Calculated properties

With r²SCAN, we obtain for Mg2NiIn2 [I41/amd] an enthalpy of formation of -0.1 eV atom⁻¹. With HSE06, we obtain for KTl2LuF6 [I4/m, no. 87] a calculated Eg of 5.3 eV. Calculations on a gallium interstitial adjacent to an indium-for-gallium substitution in wurtzite GaN with HSE06 yield a binding energy Eb (energy released on pairing) for Fermi level at the valence band maximum of 0.18 eV, a binding energy Eb (energy released on pairing) for Fermi level in the middle of the gap of 0.18 eV and a binding energy Eb (energy released on pairing) for neutral pair from neutral constituents of 0.16 eV. Calculations on a (100) slab of ThZn4 [I4/mmm, no. 139] (d_slab = 4.2 Å) with PBEsol yield a work function of 4.2 eV. With r2SCAN+U, we obtain for Ca2BiCrO6 [P2_1/m, no. 11] a maximum sphere-projected spin moment of 2.44 μB, a mean spin splitting ⟨ΔEs⟩ of the filled bands (topmost 1 eV) of 0.013 eV, an average spin splitting in the lowest 1 eV of unoccupied states of 0.026 eV and an energy by which the best altermagnetic configuration is favored over the best non-altermagnetic one of 0.4 meV per magnetic atom. With HSE06, we obtain for Co10Ge3O16 [R-3m] a calculated Eg of 3.4 eV. Calculations on Ca4YO(BO3)3 [Cm, no. 8] with HSE06 yield a calculated Eg of 6.3 eV. Calculations on Ca4Ga3Al [Pmm2, no. 25] with r²SCAN yield a N_3d(EF) of Ca in states/(eV·Ca atom) of 0.33, a N_4s(EF) of Ga in states/(eV·Ga atom) of 0.019, a N_4p(EF) of Ga in states/(eV·Ga atom) of 0.49 and a N_3p(EF) of Al in states/(eV·Al atom) of 0.49. Calculations on a magnesium-for-gallium substitution in AgCuGa2O4 [P-6m2, no. 187] (at the allowed chemical potentials that minimize its formation energy) with r2SCAN with HSE06 band edges (remark: further charges may be stable) yield an energy of formation for net charge -1 with the electron chemical potential at the VBM of 1.09 eV. Calculations on CsOH·3H2O [P2_1/c, no. 14] with r2SCAN+rVV10 with HSE06 band edges (remark: only lower bounds) yield a depth of the n-type pinning level below EC of 2.25 eV. With PBEsol, we obtain for the (110) surface of Pd8ZnIn2 [C2/m] (11.7 Å film) a work function of 4.6 eV. With r2SCAN+rVV10, we obtain for a (110) slab of AgCd2GaSe4 [I-42m, no. 121] (AgGaSe2-terminated, with Se beneath and, on the other side, Se-terminated, with 2 Cd beneath) an average surface energy of the two slab faces of 0.48 J m-2 and a mean tensile surface stress τ (in-plane average) of 0.5 N/m. With HSE06, we obtain for face-centered cubic Ir a single-crystal elastic constant C33 of 678 GPa, a single-crystal elastic constant C44 of 306 GPa and a single-crystal elastic constant C66 of 306 GPa. In the lab, it shows a C44 of 256 GPa (single crystal, 300 K). With PBEsol+DMFT, we obtain for Ru2CoPt4Cu [P4/mmm, no. 123] ((001)-plane biaxial strain: -1%) a largest long-lived d-shell local moment in the paramagnetic state of 1.247 μB, a maximum instantaneous local moment of a d shell of 1.798 μB and a quasiparticle mass renormalization of 1.989. With PBEsol, we obtain for Be2ZnHgS4 [P-42m] (-1% biaxial strain in the (001) plane) a lowest zone-centre optic mode frequency (negative when imaginary) of 66.11 cm⁻¹, an average high-frequency dielectric constant of 6.645, a long-wavelength index of refraction (isotropic average) of 2.578 and an extraordinary minus ordinary refractive index of 0.085. Calculations on RhSbS3 [Pnma, no. 62] with vdW-DF3-opt2 yield a magnetic moment of 0.0 μ_B/atom.